Calculated properties

Crystal & Space group & System & Method & Calculated band gap [eV] & expt. \\
\hline
orthorhombic BeGeAs$_2$ & Pca2$_1$ & - & G0W0 with spin-orbit coupling & 1.4 & - \\
ZrTeSe & P-3m1 & random alloy & DFT-HSE06 & 0.3 & - \\
tetragonal TlAg$_2$AlTe$_4$ & I-4 & - & DFT-HSE06 & 0.9 & - \\
triclinic KPu(SO$_4$)$_2$ & P-1 & - & DFT-HSE06 & 3.6 & - \\
monoclinic C$_6$H$_2$F$_4$ & P2$_1$/c & - & DFT-HSE06 & 5.0 & - \\
triclinic Ca$_{15}$Sc(AsO$_3$)(SeO$_3$)$_{15}$ & P1 & - & r²SCANh & 4.6 & - \\
orthorhombic NbMo$_2$Ir & Ama2 & - & DFT-r2SCAN & 0.0 & - \\
scheelite-type BaWO$_4$ & I4$_1$/a & on the r2SCAN structure & r²SCAN0 & 7.4 & - \\
monoclinic Ba$_2$ThCu$_2$S$_5$ & C2/m & - & DFT-HSE06 & 1.9 & band gap = 1.86 eV (single crystal, single-crystal optical measurement) \\
orthorhombic Ti$_6$TaSn & Amm2 & - & DFT-r2SCAN & 0.0 & - \\
CoPdSe4 & P2/m & - & r²SCAN+rVV10 & 0.0 & - \\
trigonal Rb$_2$Sn$_2$BiP & P3m1 & - & DFT-HSE06 & 0.1 & - \\
hexagonal GaSi$_4$As & P6$_3$mc & - & TASK & 1.1 & - \\
rock-salt PbSe & Fm-3m & +1.5% shear strain between [110] and [001] & M11 & 4.7 & unstrained PbSe (halite, Fm-3m): band gap = 0.27 eV \\
orthorhombic Sr$_2$(VO)$_3$(SeO$_3$)$_5$ & Pnma & - & HSEsol & 3.9 & - \\
trigonal CaSiTeO$_6$ & P-31c & - & DFT-HSE06 & 5.5 & - \\
triclinic H$_9$Si$_3$N & P-1 & - & DFT-HSE06 & 5.2 & - \\
Rh2Zn3Sn2 & P63/mmc & - & DFT-r2SCAN & 0.0 & - \\
monoclinic C$_5$HN$_9$O$_4$ & P2$_1$/c & - & r²SCAN+rVV10 & 2.4 & - \\
monoclinic Pd$_5$Sb & C2/m & - & DFT-r2SCAN & 0.0 & - \\
triclinic Cu$_9$V$_4$O$_{18}$Cl$_2$ & P-1 & - & DFT-HSE06 & 2.7 & - \\
rhombohedral LaScS$_2$ & R3m & - & DFT-r2SCAN & 0.0 & - \\
K2Te2O7 & Imma & - & DFT-HSE06 & 2.3 & - \\
Y6WS12 & R-3 & -2.4% biaxial strain in the (0001) plane, other dimensions held & r²SCAN0 & 2.0 & - \\
triclinic C$_{24}$H$_{44}$N$_2$O$_4$ & P-1 & - & DFT-HSE06 & 4.8 & - \\
tetragonal Al$_5$H$_9$ & I4mm & - & HSE06+D3(BJ) & 2.9 & - \\
monoclinic RbNaPuS$_3$ & P2$_1$/m & - & DFT-HSE06 & 1.6 & - \\
Tl2Ag5In5(SO4)12 & P2/m & - & DFT-HSE06 & 3.7 & - \\
orthorhombic ordered In$_{0.5}$Al$_{0.5}$S & Ima2 & - & DFT-HSE06 & 1.8 & - \\
orthorhombic La$_2$CuAs$_3$O & Pnma & - & DFT-HSE06 & 0.0 & - \\
monoclinic K$_3$BP$_2$ & C2/c & - & DFT (LDA) & 1.5 & - \\
Tl2SnF6 & Fm-3m & - & HSE06@PBE & 5.6 & - \\